Calculated properties

Q: What does r²SCAN with spin–orbit coupling give for monoclinic AlGaO3 [C2/m]?
A: The r2SCAN band gap with spin-orbit coupling is 3.99 eV.
Experiment gives AlGaO3 (alloy, R-3c) a band gap of 6.45 eV (film, XPS energy-loss onset).

Q: What does r²SCAN+rVV10 give for ScCuTlCl6 [C2]?
A: The electron effective mass m* is 28.00 m0.

Q: What does DFT (r2SCAN) give for Ga3CuV12 [Pmmm]?
A: The average Bader volume of V is 12.4 Å^3, the average Bader volume of Cu is 16.2 Å^3 and the average Bader volume of Ga is 17.6 Å^3.

Task: estimate the r²SCAN+U+rVV10 result for MnFe2I6Br2 [P-3].
Answer: absolute value of the spin moment μS at the Mn site (SOC included) 4.55 μB, absolute value of the spin moment μS at the Fe site (SOC included) 3.73 μB and absolute value of the spin moment μS at the Br site (SOC included) 0.17 μB